Formula	Space group	Method	Volume [Å³ per atom]	lab value
HgIn2S4	Fd-3m	DFT (r2SCAN)	23	volume 22.57 Å³/atom (diffraction)